First-principles data

NbSn2Se4Te2 [#156] was studied in HSE06+D3(BJ), where its theoretical band-gap energy equals 0.00 eV.

Within r2SCAN+rVV10, AgZnInTe3 [#122] is found to have a shear elastic modulus of 17 GPa and a modulus of elasticity in tension of 45 GPa.

Co substituting for Ni in Ru5Ni [R32] (1 in 4) was studied in DFT-PBEsol, where its substitution energy E_sub equals -0.07 eV.

Within DFT-r2SCAN, Cs2Li2SiO4 [#2] (absolute temperature 300 K) is found to have a κph of 1.2 W m-1 K-1, an isotopically pure κph of 1.2 W m-1 K-1, a κL at 100 nm grain size of 0.98 W m-1 K-1, a lattice thermal diffusivity of 0.60 mm²/s, a CV per unit volume of 1.95 MJ/(m³ K) and a heat-capacity-weighted phonon–phonon linewidth in per cent of frequency of 4.0.

Within ensemble Monte Carlo (on r2SCAN's valleys corrected by HSE06), Hg2ZnS3 [#9] (bands: hse06, direction: fastest, kelvin: 300, field: 100, length: 50) is found to have a peak drift velocity vp of electrons of 2.14 10⁷ cm/s, an E-field to attain 90% of max. electron velocity of 25 kV/cm, an average electron velocity over the first 50 nm at 100 kV/cm of 3.57 10⁷ cm/s and a Monte Carlo electron mobility along the field of 930 cm²/Vs.

Within PET-OMat-S (machine-learned potential), ScAl2(11-20) surface [#191] (13.4-Å-thick slab) is found to have a surface energy of 1.18 J/m2.

CsAgH2Cl4 [#23] was studied in r2SCAN+rVV10, where its shortest H–Cl distance equals 1.56 Å, its shortest Ag–Cl distance equals 2.60 Å and its shortest Cs–Cl distance equals 3.47 Å.

Within r2SCAN+SOC, L12 CoPt3 (under +3.6% shear between [110] and [001]) (remark: doubtful: the cells may be in different spin or electronic states, so their differences needn't come from the stated change) is found to have a net spin moment of 0.75 μ_B/atom. In experiments on unstrained Co0.25Pt0.75 (Pm-3m), the saturation moment per atom is 0.61 μB.